TaNiBe$_{2}$ in R$\bar{3}$m
functional: a learned potential, on a structure that the potential relaxed and DFT didn't
V$_{MLIP}$ (MLIP-relaxed geometry, not DFT-relaxed): 10.94 Å³ per atom
MLFF formation energy E$_{form}$ of the MLFF-optimised structure without DFT re-optimisation: -0.286 eV per atom
MLIP energy above competing phases (MLIP-relaxed structure, no DFT relaxation): 89 meV/atom

Nd$_{2}$Ti$_{2}$O$_{7}$ in P2$_{1}$
functional: DFT-PBEsol
ΔE(f → empty bands) in the Hubbard-I limit: 6.6 eV

antifluorite Li$_{2}$Se, [001] axis strained uniaxially by +0.8%
functional: DFT-r2SCAN
remark: doubtful
average electron effective mass: 0.38 mₑ

CsOH in Pnma
functional: r2SCAN+rVV10
crystallographic density D$_{x}$: 4.66 g/cm³
formation energy with respect to competing phases: -152 meV/atom
atomisation energy per atom: 3.45 eV per atom

α-Zr in P63/mmc
functional: DFT (LDA)
near-Fermi-level density of states (DOS, window half-width ≈ 0.2 eV): 1.032 states/eV per atom
Fermi velocity averaged over the Fermi surface: 3.378 10⁵ m/s

IrAu in Pm$\bar{3}$m
functional: DFT-r2SCAN
atomic volume: 16.0 Å³ per atom

CrSBr in Pmmn
functional: r2SCAN+rVV10
theoretical minimum vertical gap between the valence and conduction bands: 0.91 eV
experimental value: optical gap = 1.34 eV (295 K, exciton resonance from polarised reflectance)

Li$_{2}$Hg$_{3}$ in P4/mbm, wavelength: 300, thickness: 10
functional: DFT-PBEsol
minimum plasma energy over polarizations: 5.76 eV
intermediate principal plasma energy normalized to the largest: 0.80
reflectivity at 300 nm: 72 %
plasmonic FOM (−Re ε/Im ε) at 300 nm: 1.98
lightness L*: 88
colour coordinate a*: 4